Calculated properties

crystal  symmetry  system  theory  remark  result  measured
amorphous O-In-Ga-Zn (14.3 at.% In, 14.3 at.% Ga and 14.3 at.% Zn, balance O)  -  substitutional Re on the Ga site (ReGa)  HSE  this method missed its lab check; a learned potential made the glass; often inside a band  standard deviation over sites of the vertical level above valence band (charge +3 to +2) 0.16 eV  -
triclinic Fe₁₀OF₁₉  P1  -  r2SCAN+U  -  electron density of states mass 15 m_e; effective density of conduction states at 300 K 1.5e+21 per cm³; distance to the next conduction band of its spin 0.09 eV; distance to the conduction bottom of the other spin 1.60 eV; hole density of states mass 26 m_e; effective density of valence states at 300 K 3.3e+21 per cm³  -
Sr2CaPd4Zn3  P-4m2  -  r²SCAN  -  field gradient Vzz (Sr) 1.26 ×10²¹ V/m²; field gradient's asymmetry (Sr) 0.90; quadrupole coupling size (Sr) 9.32 MHz; highest NQR line (Sr) 1.45 MHz; field gradient Vzz (Ca) 2.27 ×10²¹ V/m²; field gradient's asymmetry (Ca) 0.00  -
LaCu2In  Fm-3m  -  r²SCAN  -  unscreened plasma energy of free electrons 4.10 eV; lowest plasmon 12.43 eV; plasmonic quality −ε1/ε2 at 633 nm 0.59; sunlight absorbed by an opaque piece 40 %; daylight through a 10 nm film 31 %; mean interband ε2 from 800 to 2500 nm 33  -
trigonal Sn₂ZrO₆  P3̄1m  -  OFR2  -  formation energy -2.27 eV per atom  -
Th2Zn17-type Al₂Fe₁₅Sm₂  R3̄m  -  r²SCAN  4f moments left out  magnetic moment 1.94 μB per atom  -
CuSb2S4  Fd-3m  -  r²SCAN  -  shear modulus 26.2 GPa; Young's modulus 70.1 GPa; Poisson ratio 0.34; density 4.64 g/cm³; hydrostatic bulk modulus 72.0 GPa; universal anisotropy index 0.16  -
tetragonal C₂O₅F₂  P4₁2₁2  -  r2SCAN+rVV10  -  formation energy -0.99 eV per atom  -
largely disordered Cd₃Ni deposited on a-HfO₂, with 7 interfacial O atoms per nm²  -  -  r2SCAN with HSE06 band edges  a learned potential made the glass; doubtful  hole barrier 2.921 eV  -
orthorhombic ZnGeAsP  I2₁2₁2₁  -  DD-r2SCANH with spin-orbit coupling  -  excess of the least direct gap over the band gap by DD-r2SCANH 0.06 eV  -
orthorhombic Zn₆Au₅Pd  Immm  -  r²SCAN  -  states at Fermi level with spin-orbit coupling 0.25 per eV per atom  -
monoclinic GaLaBaS₄  P2₁/m  -  r2SCAN+rVV10  -  field gradient Vzz (Ba) -5.75 ×10²¹ V/m²; field gradient's asymmetry (Ba) 0.49; quadrupole coupling size (Ba) 32.8 MHz; highest NQR line (Ba) 17.1 MHz; field gradient Vzz (La) -10.1 ×10²¹ V/m²; field gradient's asymmetry (La) 0.96  -
Ta(110) on BaO(110) (rock salt structure)  -  -  r2SCAN+rVV10 with HSE06 band edges  -  electron barrier -0.06 eV  -
orthorhombic Au₆PdMg  Fmmm  -  r²SCAN  -  quadrupole coupling size (Pd) 78.9 MHz; highest NQR line (Pd) 23.0 MHz  -
monoclinic ScNaSi₂O₆  C2/c  -  r2SCAN shifted to the HSE06 gap  -  refractive index at long wavelengths 1.67; electronic permittivity 2.78; refractive index at 589 nm 1.68; birefringence at long wavelengths 0.024; birefringence at 589 nm 0.026; Abbe number 64  refractive index = 1.683 (at 589 nm, least principal value, optical measurement)
monoclinic Ca₆Sb₂AsP  P2₁/c  antisite Sb on the As sublattice (SbAs), optimal growth conditions for forming the defect  r2SCAN+rVV10 with HSE06 band edges  -  formation energy with Fermi level in mid gap 0.64 eV  -
cubic HgLi₃  Fm3̄m  -  r²SCAN  -  reflectance (450 nm) 85 %; reflectance (550 nm) 89 %; reflectance (633 nm) 90 %; reflectance (650 nm) 90 %  -
orthorhombic NbHfB₂  Amm2  -  r²SCAN  -  volume 12.1 Å³ per atom  -
monoclinic ordered Mg₀.₅Cd₀.₅Se  Cm  at T = 300 K  r2SCAN+rVV10  -  lattice thermal conductivity within one 100 nm grain (a) 2.1 W/(m K); lattice thermal conductivity within one 100 nm grain (b) 3.4 W/(m K); lattice thermal conductivity within one 100 nm grain (c) 2.4 W/(m K)  -
hexagonal AuAgY₂S₄  P6̄m2  -  r2SCAN+rVV10  -  electrons per atom (filled shells, Ag 4d) 9.8; band centre from the valence band top (filled shells, Ag 4d) -3.16 eV; electrons per atom (filled shells, Y 4d) 1.7; electrons per atom (filled shells, Au 5d) 9.6; band centre from the valence band top (filled shells, Au 5d) -2.29 eV; electrons per atom (filled shells, S 3p) 4.8  -
monoclinic Al₂InSe₃  C2/m  -  PET-OMat-S+D3(BJ) (machine-learned potential)  -  volume 26.3 Å³ per atom  -
tetragonal RuNa₃H₇  P4₂/mnm  n-type carriers  HSE06 + spin-orbit coupling  -  highest power factor over relaxation time (300 K) 9.9 ×10¹⁰ W/(m K² s); highest power factor over relaxation time (600 K) 21 ×10¹⁰ W/(m K² s); highest power factor over relaxation time (900 K) 32 ×10¹⁰ W/(m K² s)  -
orthorhombic Eu₂SiN₃  Cmce  -  r²SCAN  -  field gradient Vzz (Si) -1.51 ×10²¹ V/m²; field gradient's asymmetry (Si) 0.86  -
monoclinic SnAlF₅  C2/m  -  r²SCAN  -  density 4.16 g/cm³; energy above competing phases 20 meV/atom; cohesive energy 4.83 eV/atom  -